Computed values

| Formula | Symmetry | System | Functional | Remark | Result | expt. |
|---|---|---|---|---|---|---|
| KAg$_{2}$Br$_{3}$ | P$\bar{4}$m2 | - | r2SCAN+rVV10 | - | volume 29.4 Å³/atom | - |
| NaO3 | Imm2 | - | r2SCAN+rVV10 | - | density 2.32 g/cm³; energy above competing phases 29 meV/atom; cohesive energy 3.08 eV/atom | - |
| MoMn$_{3}$B$_{4}$ | Pm | double counting: fixed, kelvin: 600 | PBEsol+DMFT at 600 K with a fixed double counting, paramagnetic | - | paramagnet's gap by DMFT 0.0 eV; paramagnet's largest lasting local moment along one axis by DMFT 1.8 μB; largest instantaneous local moment along one axis by DMFT 2.57 μB | - |
| rock-salt NaF | Fm$\bar{3}$m | - | PBEsol | - | lattice constant a 4.645 Å; density 2.782 g/cm³; mean distance to the nearest neighbour 2.323 Å; mean distance from Na to its 6 nearest neighbours 2.323 Å | a = 4.62 Å (298 K), density 2.78 g/cm³ (villiaumite) |
| Ga$_{2}$AlBN$_{4}$ | P$\bar{4}$2m | (001)-plane biaxial strain: +0.75% | PBEsol | - | transverse speed of sound in a polycrystal 5.263 km/s; elastic Debye temperature 815.7 K | - |
| 1T-PtSe$_{2}$ | - | two-dimensional crystal, 1 monolayer | LDA | - | cleavage energy 0.39 J/m2 | - |
| BaTiO$_{2}$F$_{2}$ | Cc | - | at 0 K, r2SCAN | - | largest clamped Pockels coefficient r 15.33 pm/V; clamped n³r in the best direction 105.1 pm/V; largest clamped n³r over the permittivity along the field 6.68 pm/V | - |
| Ti4FeB6 | Cmmm | - | r²SCAN | the magnetic order is undecided | largest atomic moment 1.50 μB; magnetisation 0.06 T; size of the spin polarisation at Fermi level 38 %; lead of parallel spins over the best other order 0.0 meV per magnetic atom | - |